Within r2SCAN, PdCo2V (R-3m, no. 166) is found to have a calculated band gap of 0.00 eV.
Within r²SCAN+rVV10, AsP (P21/m, no. 11) is found to have a resistivity–mean free path product along the worst axis of 329 ×10⁻¹⁶ Ω m².
Within r2SCAN, Mn2BaSb2 (I4/mmm, no. 139) is found to have a largest atom-resolved magnetic moment of 4.15 Bohr magnetons, a magnetization of 0.00 T and an energy of the lowest non-ferromagnetic order relative to the ferromagnetic state of -307 meV per magnetic atom. Experiment gives it an ordered moment of 3.83 μB (tetragonal ThCr2Si2-type, single crystal, for Mn, 6 K, single-crystal neutron diffraction).
Within r2SCAN, In2Rh4NiSc (P4/mmm, no. 123) is found to have an electronic DOS at the Fermi energy of 0.27 per eV per atom.
Within r2SCAN, PtMoZrHf (F-43m, no. 216) is found to have a dip position in the reflection spectrum of 470 nm and a reflectance at the dip minimum of 49 %.
ZrFe4Al (F-43m) was studied in r2SCAN, where its formation energy from the elements equals -0.19 eV/atom.
Within r2SCAN, Rb2SnO2S (Cmcm) is found to have a convex hull distance ΔE_hull of 0.0 meV atom⁻¹, an E_coh of 3.84 eV/atom, a crystallographic density Dx of 4.34 g/cm³ and an energy of formation including the spin-orbit interaction of -1.607 eV/atom.
F on O's site in MgCoBO4 (Pnma) (site 8d at 0.15 0.54 0.28, in the growth that favours it most) was studied in r²SCAN with HSE06 band edges, where its formation energy in the +1 charge state with the Fermi level at the valence band maximum equals -1.26 eV and its formation energy in the 0 charge state with the Fermi level at the valence band maximum equals 1.64 eV.
NbZr2S6 (C2/m, no. 12) was studied in r²SCAN+rVV10, where its Vzz(Zr) equals -2.45 ×10²¹ V/m², its zirconium electric field gradient (EFG) asymmetry parameter equals 0.64, its magnitude of the Zr quadrupole coupling constant equals 10.4 MHz, its highest nuclear quadrupole resonance frequency of zirconium equals 2.93 MHz, its Vzz(Nb) equals -5.75 ×10²¹ V/m² and its niobium electric field gradient (EFG) asymmetry parameter equals 0.90.
Within PBEsol, half-Heusler CoTiAs (at 16 GPa) is found to have a lowest zone-center optical phonon frequency (negative if imaginary) of 294.2 cm^-1.
Within r²SCAN+rVV10 shifted to the HSE06 gap, Bi2Mg2Sr (I4/mmm, no. 139) is found to have a RI at 589 nm (polarization ⊥ c) of 4.54 and a refractive index nc at 589 nm of 5.17.
Within PBEsol, InRbGeBr6 (P312, no. 149) is found to have an electron band mass of 0.76 m_e.
Ta3TeBr4Cl3 (P3m1, no. 156) was studied in r²SCAN+rVV10, where its energy separation between the two highest valence bands equals 0.01 eV.
CsNpPo2 (P63/mmc) was studied in r²SCAN+rVV10 (remark: Four compounds that might be among its lowest competing phases went uncalculated, so the energy above the hull may be too low), where its convex hull distance ΔE_hull equals 0.0 meV atom⁻¹.
Within r2SCAN, the neutral point defect V_Cu in CuHf2Si4 (Cmcm, no. 63) (Cu-rich) is found to have an unrelaxed formation energy E_f of 1.50 eV and a net magnetic moment change Δμ of 0.0 Bohr magnetons.
Within r²SCAN+rVV10 with HSE06 band edges, P63/mmc WS2(0001) on P-4m2 InGaP2(112) [zincblende (110)] is found to have a VBO (WS2 relative to InGaP2) of -0.03 eV and a CBO (WS2 relative to InGaP2) of -0.31 eV.
Within r²SCAN+rVV10, BiSbS3 (C2/m, no. 12) is found to have a mean atoms-in-molecules (AIM) charge on Bi of 1.36 e, a mean atoms-in-molecules (AIM) charge on Sb of 1.22 e and a mean atoms-in-molecules (AIM) charge on S of -0.86 e.
Within r2SCAN, Ni7Lu3B2 (P63/mmc, no. 194) is found to have an ε2 at 0.5 eV excluding the intraband (Drude) term of 45, an ε2 at 0.75 eV excluding the intraband (Drude) term of 63, an ε2 at 1 eV excluding the intraband (Drude) term of 53, an ε2 at 1.25 eV excluding the intraband (Drude) term of 39, an ε2 at 1.5 eV excluding the intraband (Drude) term of 33 and an ε2 at 2 eV excluding the intraband (Drude) term of 22.
Sn3K4Se8 (Ccce, no. 68) was studied in r²SCAN+rVV10, where its average Bader volume per K atom equals 21.7 Å^3, its average Bader volume per Sn atom equals 20.4 Å^3 and its average Bader volume per Se atom equals 38.6 Å^3.
Within r2SCAN, PaGaSrO5 (C2/c, no. 15) is found to have an electron m* (∥ c) of 18 m_e.
Within r2SCAN, AgSnO5P (C2/c, no. 15) (at 300 K) is found to have a κL along a in a single 100 nm grain of 1.9 W/(m·K), a lattice thermal conductivity κL of an individual 100 nm crystallite along the b axis of 2.1 W/(m·K) and an intragranular κ_lat along the c axis (grain size 100 nm) of 2.1 W/(m·K).
GaZn2AgS4 (I-42m, no. 121) (at 600 K) was studied in r2SCAN, where its cubic force at classical thermal amplitudes (% of harmonic) equals 29, its percent 4-phonon contribution to τ⁻¹ of heat-carrying phonons equals 36 and its coherence contribution to lattice thermal conductivity in percent equals 9.
Within r²SCAN+rVV10, MnSe(100) on top of BaSrTi2O6(110) [perovskite (100)] is found to have a work of separation of 1.13 J m⁻², a minimum interfacial distance of 2.14 Å and an interface dipole potential of 0.67 eV.
Within PET-OMAD-S (machine-learned potential), gamma-Ge3N4 (Fd-3m) (-2.4% biaxial strain in the (110) plane, other dimensions held) is found to have an energy difference ΔE with respect to the unstrained lattice of 21.58 meV atom⁻¹ and an average in-plane normal stress (+ tensile, − compressive) of -15.41 GPa.